{"compound": "monoclinic As2Te3", "method": "M06-2X", "calculated electronic band gap [eV]": 2.49, "experimental value": "band gap = 1.0 eV (298 K)"}
{"compound": "BaAl2HfO6", "space_group": "P4/mmm, tetragonal", "method": "DSH", "calculated electronic band gap [eV]": 4.17}
{"compound": "KBiMgBr6", "space_group": "P312, trigonal", "method": "r²SCAN+rVV10", "calculated electronic band gap [eV]": 3.83}
{"compound": "wurtzite HgTe", "space_group": "P63mc, hexagonal", "system": "at the lattice parameters of CdTe", "method": "B3PW91", "remark": "doubtful: the run may have ended in a false, metastable or unconverged electronic or spin state", "calculated electronic band gap [eV]": 0.00, "experimental value": "unstrained HgTe (F-43m): band gap = 0 eV (a semimetal, at an unstated temperature)"}
{"compound": "SnGeSe4", "space_group": "I-4, tetragonal", "system": "superlattice period 1 + 1", "method": "evGW@r²SCAN", "calculated electronic band gap [eV]": 2.90}
{"compound": "BiAsN", "space_group": "Cm, monoclinic", "method": "HSE06", "calculated electronic band gap [eV]": 0.61}
{"compound": "Sc5Te8", "space_group": "C2/m, monoclinic", "method": "r²SCAN+rVV10", "calculated electronic band gap [eV]": 0.00}
{"compound": "Zn5HgSe3Te3", "space_group": "P3m1, trigonal", "method": "HSE06", "calculated electronic band gap [eV]": 1.22}
{"compound": "CdAl4As2P2S", "space_group": "Pm, monoclinic", "system": "under biaxial strain of +1.5% in the (001) plane, other dimensions fixed", "method": "HSE06", "calculated electronic band gap [eV]": 2.22}
{"compound": "GeC", "space_group": "R3m, rhombohedral", "method": "DSH", "calculated electronic band gap [eV]": 2.99}
{"compound": "cubic double perovskite Cs2AgCrBr6", "method": "HSE06", "calculated electronic band gap [eV]": 2.06}
{"compound": "ScTiNO2", "space_group": "Imma", "method": "LDA", "calculated electronic band gap [eV]": 0.00}
{"compound": "Mn2PtO6", "space_group": "P321, trigonal", "method": "HSE06", "calculated electronic band gap [eV]": 1.70}
{"compound": "Tl2Mg3Te4", "space_group": "Ibam, orthorhombic", "method": "DD-r²SCANH with spin-orbit coupling", "calculated electronic band gap [eV]": 2.13}
{"compound": "MnPtGe", "space_group": "Pnma, orthorhombic", "method": "r2SCAN", "calculated electronic band gap [eV]": 0.00}
{"compound": "(0 1 0) PbS2 surface", "space_group": "Pnnm, orthorhombic", "system": "10.5 Å slab", "method": "HSE06", "calculated electronic band gap [eV]": 1.41}